r²SCAN predicts that Pd$_2$Pt$_3$In$_2$ (C2/m) has a density of states at the Fermi energy of 0.50 per eV per atom.

r²SCAN gives Ca2SnSbN (P4/mmm) a resistivity–mean free path product along the worst axis of 26.8 ×10⁻¹⁶ Ω m².

r²SCAN+rVV10 gives CsKTcI6 (P312) an electron density-of-states effective mass of 11 mₑ, an effective density of states at the conduction band edge at 300 K of 9.5e+20 cm⁻³, an energy distance to the next-lowest conduction band with the same spin orientation of 0.01 eV, a hole effective mass of 28 mₑ, a hole DOS effective mass of 12 mₑ and a N$_V$ (300 K) of 1.1e+21 cm⁻³.

r²SCAN predicts that Ga7AlP8 (F-43m) (at 300 K) has a 3rd-order/2nd-order force ratio in percent for thermal displacements with classical statistics of 15 and a % of heat-carrying phonon scattering from 4ph processes of 10.

r²SCAN+rVV10 predicts that amorphous Ta–Hf–O (15.7 at.% Ta, 15.1 at.% Hf and 69.3 at.% O) (remark: a learned potential made the glass) has an ε$_∞$ of 4.41 and a zero-frequency dielectric constant of 20.6.

r²SCAN gives NbO2 (Pna21) a magnetic moment per atom of 0.00 μ_B/atom.

r²SCAN+U gives ZnV2O4 (Cm) a magnetic moment per atom of 0.00 μ_B/atom.

r²SCAN+rVV10 predicts that CsNa$_2$Cl$_3$ (Immm) has a nearest-neighbour Na–Cl distance of 2.68 Å and a nearest-neighbour Cs–Cl distance of 3.54 Å.

r²SCAN predicts that Ba$_2$ZnSbN (P2$_1$/m) has a r2SCAN band gap without spin-orbit coupling of 0.64 eV.

r²SCAN+rVV10 gives CuCrP2S6 (P21/c) an electric field gradient V$_{zz}$ at Cu of 6.16 ×10²¹ V/m², an asymmetry parameter of the electric field gradient at Cu of 0.05, a magnitude of C$_Q$(Cu) of 32.8 MHz, a highest-frequency Cu NQR line of 16.4 MHz, an electric field gradient V$_{zz}$ at Cr of -1.02 ×10²¹ V/m² and an asymmetry parameter of the electric field gradient at Cr of 0.93.

r²SCAN predicts that RbAlF$_4$ (I4/mcm) has a mean Rb Bader volume of 24.9 Å^3, a mean Al Bader volume of 3.0 Å^3 and a mean F Bader volume of 14.4 Å^3.

r²SCAN predicts that BaPd$_4$O$_8$ (R-3m) has an electron effective mass m* of 6.10 mₑ.

r²SCAN+U predicts that SrVO$_3$ (I4/mcm) has an energy above the convex hull of 0.0 meV per atom and a crystal density of 5.39 g/cm³.

r²SCAN gives RhCdSn (Fddd) a V/N of 19.7 Å^3/atom.

r²SCAN gives Mg4PdPtSi2 (P-6m2) a lightness in the CIE L*a*b* color space of 76, an a* value of 1, a CIELAB b* of 2 and a C* of 2.

r²SCAN gives Sc$_4$PdPtCu$_2$ (R-3m) a Sc 3d contribution to N(E$_F$) in states per eV per Sc atom of 0.75, a Pd 4d contribution to N(E$_F$) in states per eV per Pd atom of 0.20, a Pt 5d contribution to N(E$_F$) in states per eV per Pt atom of 0.18 and a Cu 3d contribution to N(E$_F$) in states per eV per Cu atom of 0.13.

HSE06 + spin-orbit coupling predicts that n-type carriers in Sr$_4$SnS$_5$ (I4) has an absolute Seebeck coefficient S(T = 900 K) at doping level N = 1e+18 cm⁻³ of -699 uV/K, an absolute Seebeck coefficient S(T = 900 K) at doping level N = 1e+19 cm⁻³ of -501 uV/K, an absolute Seebeck coefficient S(T = 900 K) at doping level N = 1e+20 cm⁻³ of -308 uV/K and an absolute Seebeck coefficient S(T = 900 K) at doping level N = 1e+21 cm⁻³ of -127 uV/K.

r²SCAN, harmonic predicts that MgTa$_2$N$_4$ (Cmcm) has a softest optical mode frequency at the Γ point (r2SCAN, negative for an unstable mode) of 22 cm^-1, a maximum Γ-point phonon frequency ω$_{max}$ (r²SCAN, no non-analytic term correction) of 869 cm^-1, a min. cell-doubling phonon freq. (r2SCAN, imaginary as negative) of -31 cm^-1, a r2SCAN imaginary soft-mode frequency (most negative value, 0 if none) of -31 cm^-1 and a maximum phonon energy ħω_max (r²SCAN) of 874 cm^-1.

r²SCAN+U gives LiMnGaF$_6$ (P-31c) a site-averaged Mn spin moment (incl. induced contributions) of 5 μB.

r²SCAN+U gives MnAuO$_3$ (P2$_1$/m) an energy above the convex hull of 72 meV per atom, a crystal density of 7.65 g/cm³ and a ΔH$_f$ (incl. SOC) of -1.127 eV per atom.

PBEsol gives FeB2O4 (C2/c) (remark: not the ground state) a lowest optical-branch frequency at the BZ center (negative for an imaginary mode) of 184.0 cm^-1.

Buckingham (force field) predicts that TiO2-II (Pbcn) (+2.4% uniaxial strain along [010]) has an energy difference ΔE with respect to the unstrained lattice of 3.884 meV per atom and a uniaxial stress σ (positive in tension) of 5.183 GPa.

r²SCAN predicts that Ba2AuGa3Sn4 (P-4m2) has a lightness in the CIE L*a*b* color space of 81, an a* value of 1, a CIELAB b* of 0.00 and a C* of 1.

r²SCAN predicts that Ti8NiAu3 (P4/mmm) has a shear modulus of 59.4 GPa, an elastic modulus of 157 GPa, a Poisson ratio (ν) of 0.32, a crystal density of 8.74 g/cm³, a bulk modulus B of 147 GPa and a universal elastic anisotropy index of 1.4.

r²SCAN+U predicts that Hg2Mn2SF6 (Fd-3m) (remark: has imaginary modes; without LO-TO splitting) has a top zone-centre optical mode of 430 cm^-1.

r²SCAN predicts that TiTaNiPd (P4mm) has a heat of formation of -0.39 eV per atom.

r²SCAN+rVV10 gives amorphous In–Ga–Sn–O (22 at.% In, 9.2 at.% Ga, 7.3 at.% Sn and 61.5 at.% O) (remark: a learned potential made the glass) a mass per unit volume of 6.521 g/cm³, a Young's modulus E of 119.973 GPa, an average cation coordination number of 5.493, an avg. bond length of 2.088 Å and a formation energy per atom of -1.833 eV per atom.

r²SCAN+rVV10 gives C$_{16}$H$_{15}$BrN$_2$O (P-1) a calculated electronic band gap of 2.85 eV.

r²SCAN+rVV10 with HSE06 band edges gives N$_{O}$ in V$_2$O$_5$ (Cmcm) (site 8f at 0 0.25 0.57, in equilibrium with the phases into which the crystal would decompose) a charge-state +3 formation energy (E$_F$ at the VB maximum) of -1.80 eV, a charge-state 0 formation energy (E$_F$ at the VB maximum) of 5.58 eV and a charge-state -1 formation energy (E$_F$ at the VB maximum) of 7.68 eV.

r²SCAN+rVV10 predicts that amorphous Al–Zr–Si–O (29 at.% Al, 6.9 at.% Zr, 2.3 at.% Si and 61.8 at.% O) (remark: a learned potential made the glass; this method failed its lab check; its conductivities tend to be low) has a κ$_{AF}$(300 K) of 1.26 W/(m·K) and a 300 K thermal diffusivity of 0.520 mm²/s.

AFQMC on the volume (with the RPA's size correction) predicts that BaAgP (P63/mmc) has an auxiliary-field QMC bulk modulus B of 60.2 GPa, an AFQMC equilibrium volume of 25.64 Å^3/atom and a relative change in cell volume on going from DFT to auxiliary-field QMC of -0.3 %. Experiment gives it a volume of 25.76 Å³/atom (diffraction).

r²SCAN gives Rh$_2$AuSn$_2$ (P4/mbm) a Re(ε) at 633 nm of 7.3 and an imaginary dielectric function ε$_2$(633 nm) of 16.